When Sb_Pb in Ba2HfPbO6 (P4/mmm, tetragonal) (1 in 4) is calculated with DFT (PBE), the calculated widest gap near the Fermi level is 0.669 eV and the calculated gap between filled and empty levels is 0.000 eV.
We ran r2SCAN meta-GGA on Rh2PbSi (Pmmn, orthorhombic) and found that its volume is 17.2 Å³ per atom.
Experiment gives unstrained BeSe (F-43m) a band gap of 4.2 eV. When B3 BeSe (-2.25% biaxial strain in the (001) plane) is calculated with HSE06@PBE, the calculated band gap is 3.19 eV.
We ran r2SCAN meta-GGA on CsCl-type LiAg (+2% biaxial strain in the (110) plane) (remark: without LO-TO splitting) and found that its top optical phonon is 333 cm⁻¹.
When LiBaPb3 (I4mm, tetragonal) is calculated with r2SCAN meta-GGA, the net moment is 0.00 μB per atom.
When a sheet of δ-GaSe (P63mc) (1 layer) is calculated with revPBE+D3(BJ), the hole mass (harmonic mean over directions) is 3.137 m_e.
We ran r²SCAN+U on MnCrF6 (C2/c, monoclinic) and found that its density is 2.72 g/cm³ and its energy above competing phases is 45 meV/atom.
When AlOCl (orthorhombic) is measured, the formation enthalpy is -793.3 kJ/mol (298 K). We ran r²SCAN+rVV10 on AlOCl (Pca2_1, orthorhombic) and found that its energy of formation is -2.66 eV per atom.
When Ba2PdZrO6 (Fm-3m, cubic) is calculated with r2SCAN meta-GGA, the density is 6.87 g/cm³, the energy above competing phases is 9 meV/atom and the cohesive energy is 5.71 eV/atom.
When Zr9O (P-1, triclinic) is calculated with r2SCAN meta-GGA, the volume is 21.3 Å³ per atom.
When FeO2 (P42/mnm) is calculated with r²SCAN+U, the calculated least direct gap is 1.39 eV.
We ran RPBE on Ta5Te2S2 (10-1) (C2/m, monoclinic) and found that its adsorption energy of H by RPBE is -0.28 eV, its adsorption energy of S by RPBE is -1.23 eV and its adsorption energy of H less that of S by RPBE is 0.95 eV.
When KAuO2 (C2/c, monoclinic) is calculated with r2SCAN meta-GGA, the net moment is 0.00 μB per atom.
As measured, LiInSe2 (Pna21) has a band gap of 2.85 eV. When LiInSe2 (P-3m1, trigonal) is calculated with HSEsol, the calculated band gap is 1.93 eV.
We ran DFT (PBE) on NdOI (P4/nmm, tetragonal) and found that its volume is 29.0 Å³ per atom.
In experiments on GeBr2 (P21/c), the volume is 30.49 Å³/atom (diffraction). When GeBr2 (Pbcn, orthorhombic) is calculated with optB86b-vdW, the volume is 30.7 Å³ per atom.
We ran Buckingham (force field) on anatase TiO2 and found that its lowest optical phonon at the zone centre (negative if imaginary) is 225.7 cm⁻¹.
We ran PET-OMat-S (machine-learned potential) on NbV (Pm-3m, cubic) and found that its elastic constant C11 is 201.5 GPa, its elastic constant C12 is 142.7 GPa and its elastic constant C44 is -26.73 GPa.
We ran r2SCAN meta-GGA on CaAuAs (P63/mmc) and found that its volume is 22.4 Å³ per atom.
We ran r2SCAN meta-GGA on K3ReH6 (Fm-3m, cubic) and found that its energy of formation is -0.14 eV per atom.
We ran DFT (PBE) on BaZnF4 (Cmc2_1, orthorhombic) and found that its net moment is 0.00 μB per atom.
We ran r2SCAN meta-GGA on LaNi3Al2 (P6/mmm, hexagonal) and found that its volume is 15.6 Å³ per atom.
We ran VASP (PBEsol) on a crystal of GaAs with zinc doping of 10^20.2 per cm³, thermally annealed at 500 °C following 1000 °C growth at anion share 0.55 under hydrogen at 10^−2 bar and found that its log10 of the holes per cm³ is 20.20, its acceptor level is 0.0212 eV, its log10 of the compensating charge per cm³ is 15.98 and its supersaturation is -0.438 eV.
When half-Heusler ScPtBi is calculated with r²SCAN+D4, the energy of formation is -1.06 eV per atom.
When CsZnPO4 (Pnma, orthorhombic) is calculated with r²SCAN+rVV10, the net moment is 0.00 μB per atom.
We ran r2SCAN meta-GGA on Hf4SiBi2 (I4/mcm, tetragonal) and found that its net moment is 0.00 μB per atom.
Measurements on CoSb (FeSe type, P4/nmm) find a superconducting temperature of 14 K (monolayer film on SrTiO3 substrate, magnetic measurement). When NiAs-type CoSb is calculated with isotropic Eliashberg theory in PBEsol, the superconducting temperature by isotropic Eliashberg theory is 0.0 K.
We ran PBEsol on HSE06 bands + SOC on B1 BaTe (+2% biaxial strain in the (110) plane) and found that its electron mobility at 300 K (mean over directions) is 50.97 cm²/(V s), its electron mobility at 300 K (in the strained plane, on average) is 50.04 cm²/(V s) and its electron mobility at 300 K (normal to the strained plane) is 52.82 cm²/(V s).
When AgPt (P-3m1, trigonal) is calculated with DFT-LDA, the calculated band gap is 0.00 eV.
When HfGeSb2Te6 (Cm, monoclinic) (gap: G0W0, wavelength: 1064, thickness: 500) is calculated with derived from G0W0 from r²SCAN, the calculated band gap by G0W0 is 0.76 eV.
When Li2Sn3 (P4/mmm) is calculated with r2SCAN meta-GGA, the width of the hyperbolic range of photon energy is 0.00 eV, the chroma C* is 2, the lightness L* is 93, the redness a* is -2, the yellowness b* is -1 and the least plasma energy over polarisations is 6.14 eV.
We ran RPBE on AgCu2Al (P-3m1) and found that its volume is 15.0 Å³ per atom.